Computed values

We ran PET-OMat-S+D3(BJ) (machine-learned potential) on Mg3Zn3S2Te4 (P1) and found that its cell volume per atom is 26.9 Å³ per atom. We ran PET-OMAD-S (machine-learned potential) on a neutral V_Mg center (8-fold site) in Mg3Pd4Sb (R-3m) (vs. pure elements, 32 atoms/cell) and found that its formation enthalpy is 2.43 eV. When Ba5GeN2 (P21/m) is calculated with r2SCAN+rVV10 (remark: the magnetic order is undecided), the maximum local magnetic moment is 0.03 μ_B, the J_s is 0.02 T and the absolute spin polarisation at the Fermi level is 7 %. When TiNi6Ga (P4/mmm) is calculated with r2SCAN, the magnetic moment per atom is 0.07 μ_B/atom. When InCrO2 (C2/m) is calculated with r2SCAN, the magnetic moment per atom is 0.00 μ_B/atom. When BaSn2S3 (P21/m) is calculated with r2SCAN with spin–orbit coupling, the relaxation-time-normalized electrical conductivity of the undoped crystal along its most conductive axis at 900 K is 0.00082 ×10¹⁸ per Ω m s, the undoped electrical conductivity over relaxation time along the second principal axis at 900 K is 0.00034 ×10¹⁸ per Ω m s and the undoped electrical conductivity normalised by relaxation time τ (third principal axis, 900 K) is 0.00020 ×10¹⁸ per Ω m s. We ran r2SCAN+rVV10 on Os(NH3)4(NO)Cl3 (I4mm) and found that its energy separation between the two highest valence bands is 0.40 eV. When C13H13ClN2OS (P-1) is calculated with r2SCAN+rVV10, the energy separation between the two highest valence bands is 0.00 eV. We ran HSE06 on LuTa7O19 (P-6c2) and found that its calculated smallest direct band-gap energy E_g,dir is 4.89 eV, its crystal density is 8.78 g/cm³ and its energy relative to the most stable decomposition products is 4 meV per atom. We ran r2SCAN on the (023) surface of LaAuOSe (Cmme) (ending in Se over La) and found that its tensile surface stress τ averaged over in-plane directions is -0.3 N/m. We ran r2SCAN shifted to the HSE06 gap with spin–orbit coupling on BiSeCl (bismuth selenochloride) (Pnma) and found that its RI at 589 nm (along a) is 3.35, its b-axis refractive index at 589 nm is 3.98 and its c-axis refractive index at 589 nm is 3.45. We ran r2SCAN on the (001) surface of In(SeO3)(OH) (P-1) (ending in 2 O over Se) and found that its specific surface energy is 0.30 J/m^2. We ran r2SCAN on Mg3Co2Ru (P-3m1) (no spin) and found that its ΔH_f is 0.37 eV/atom. We ran HSE06 on ZrCo5 (F-43m) (remark: doubtful: it includes the strain energy of another functional's geometry) and found that its ΔH_f is -0.13 eV/atom. When CaAu2Zn2In (P-3m1) is calculated with r2SCAN, the reflectance trough wavelength is 410 nm and the dip reflectivity R_dip is 62 %. We ran r2SCAN+rVV10 on CsGeI2Br (Cm) and found that its calculated energy band gap is 0.84 eV. When calcium ferrite-type strontium indate (600 K) is calculated with r2SCAN, the frequency at 50% cumulative lattice thermal conductivity is 73 cm-1 and the frequency at 90% cumulative lattice thermal conductivity is 169 cm-1. We ran r2SCAN on KHg2AlS4 (I222) (pressurized to 1 GPa) and found that its static relative permittivity is 9.4. We ran PBEsol ΔSCF, scaled to measurement on ordered CsSr0.5Ca0.5Br3 (P21/c) and found that its estimated position of the lowest-energy 4f–5d absorption of trivalent cerium is 3.67 eV. When valence-band holes in ErSeI (Pmmn) is calculated with r2SCAN with spin–orbit coupling, the thermopower at 900 K for a doping level of 1e+18 cm⁻³ is 684 uV/K, the thermopower at 900 K for a doping level of 1e+19 cm⁻³ is 487 uV/K, the thermopower at 900 K for a doping level of 1e+20 cm⁻³ is 298 uV/K and the thermopower at 900 K for a doping level of 1e+21 cm⁻³ is 132 uV/K. We ran PBEsol on CsMg4P2As (P4/mmm) and found that its softest optical mode frequency at q = 0 (negative if unstable) is 36.86 cm-1. We ran r2SCAN+rVV10 on Sc4Bi3Te (Cmmm) and found that its vibrational free energy F_vib at T = 50 K is 24 meV per atom, its vibrational free energy F_vib at T = 100 K is 18 meV per atom, its vibrational free energy F_vib at T = 200 K is -7 meV per atom, its vibrational free energy F_vib at T = 298 K is -43 meV per atom, its vibrational free energy F_vib at T = 600 K is -196 meV per atom and its vibrational free energy F_vib at T = 1000 K is -460 meV per atom. We ran r2SCAN on LaCoC2 (Cc) and found that its averaged La self-IFC is 144 N/m, its averaged Co self-IFC is 193 N/m and its averaged C self-IFC is 336 N/m. We ran r2SCAN on Sr2Pt3ZnAl4 (P-4m2) and found that its hyperbolic bandwidth is 0.00 eV and its interband ε_2 averaged over 800–2500 nm is 43. When a Cr_Mo center in 2H-molybdenum disulphide (in the growth regime where the defect forms most readily) is calculated with r2SCAN+rVV10 with HSE06 band edges, the energy of formation for net charge 0 with the electron chemical potential at the VBM is 0.78 eV, the energy of formation for net charge -1 with the electron chemical potential at the VBM is 1.88 eV and the energy of formation for net charge -2 with the electron chemical potential at the VBM is 3.69 eV. We ran r2SCAN+rVV10 on YScTe3 (P21/m) and found that its effective mass of holes at 7° to the a-axis is 0.26 m_e, its hole effective mass along the b axis is 0.73 m_e and its hole effective mass at 7° from the c* axis is 0.86 m_e. When V2W (Fd-3m) is calculated with r2SCAN, the imaginary part of the dielectric constant due to interband transitions at 3 eV is 20 and the imaginary part of the dielectric constant due to interband transitions at 5 eV is 26. When Sr2HfSnO6 (C2/m) (pressurized to 10 GPa) is calculated with HSE06, the calculated lowest direct bandgap is 6.547 eV. We ran r2SCAN on LiTlNbF6 (P-31c) and found that its magnetic moment at the Nb site is 0.49 μ_B. When hexagonal ScB2 (0001)/monoclinic Te2O5 (001) is calculated with r2SCAN+rVV10, the smallest cross-interface atomic separation is 1.95 Å and the interface dipole barrier is -1.58 eV. When Co7Pd (P-6m2) is calculated with r2SCAN, the interband ε_2 averaged over 800–2500 nm is 36. We ran r2SCAN+U on AuCr3O8 (C2/m) and found that its highest phonon frequency ω_max is 995 cm-1, its ⟨ω_ph⟩ is 403 cm-1, its Θ_D from the first moment of the phonon DOS is 774 K, its width of the widest forbidden frequency range between phonon bands is 341 cm-1, its ZPE is 75.0 meV per atom and its mass-specific isochoric heat capacity at 298 K is 0.449 J/g·K.